First-principles data

r²SCAN+rVV10 gives a Ba₂TeSe₅(001) slab [Cm] (terminated by Te over BaSe₂, from the bulk band edges) a surface EA of 3.70 eV.
r2SCAN meta-GGA gives a tetragonal NaAlH₄(112) slab (terminated by H over H, from the bulk band edges) a surface EA of 1.76 eV.
HSE06 hybrid DFT predicts that a C₂H₁₀CdCl₄N₂(100) slab [P2₁/c] (terminated by Cl over Cd, from the bulk band edges) has a surface EA of 3.30 eV.
r²SCAN+rVV10 gives the (10-1) surface of SrCa2SnTe4 [P2/m] (ending in CaSnTe2 over SrCaTe2, from the bulk band edges) a surface EA of 3.13 eV.
HSE06 hybrid DFT predicts that a CrP₄(001) slab [C2/c] (terminated by 2 P over Cr, from the bulk band edges) has a surface EA of 4.40 eV.
HSE06 hybrid DFT predicts that the (001) surface of CdZn3Se4 [P-4m2] (ending in half a plane of Zn over Se, Zn, Se and Zn, from the bulk band edges) has a surface EA of 3.87 eV.
HSE06 hybrid DFT predicts that a MgV₄O₈(001) slab [C2] (terminated by V₂O₂ over O, from the bulk band edges) has a surface EA of 3.24 eV.
r2SCAN meta-GGA predicts that a LiCaGaN₂(100) slab [P2₁/c] (terminated by LiGa over N, from the bulk band edges) has a surface EA of 0.98 eV.
r²SCAN+U gives a Ba₃NiSb₂O₉(101̄0) slab [P6₃/mmc] (terminated by half a plane of Ba₂Ni₂ over O, from the bulk band edges) a surface EA of 1.59 eV.
HSE12 gives an In₂AlP₃(110) slab [Cmc2₁] (film thickness 11.9 Å) a surface EA of 3.38 eV.
r2SCAN meta-GGA gives the (110) surface of Li6O(PO4)Br [F-43m] (ending in 2 Li over O, from the bulk band edges) a surface EA of 0.00 eV.
HSE06 hybrid DFT gives the (001) surface of Ba2ZnF6 [Cmce] (ending in half a plane of F over F, from the bulk band edges) a surface EA of 1.19 eV.
HSE06 hybrid DFT gives a beta-NaAlO₂(110) slab (terminated by NaO over Na, from the bulk band edges) a surface EA of 0.94 eV.
r²SCAN+U gives a Ca₂FeO₃Cl(101) slab [P4/nmm] (terminated by O over Fe, from the bulk band edges) a surface EA of 2.66 eV.
In experiments on Si (Fd-3m), the surface electron affinity is 3.83 eV ((100) face, angle-resolved UPS). HSE06 hybrid DFT predicts that a type-I clathrate Si(100) slab (terminated by half a plane of Si over 2 Si, from the bulk band edges) has a surface EA of 3.93 eV.
r²SCAN+rVV10 gives a Bi₃PS₃(001) slab [P2₁/m] (terminated by S over Bi₂P, from the bulk band edges) a surface EA of 3.94 eV.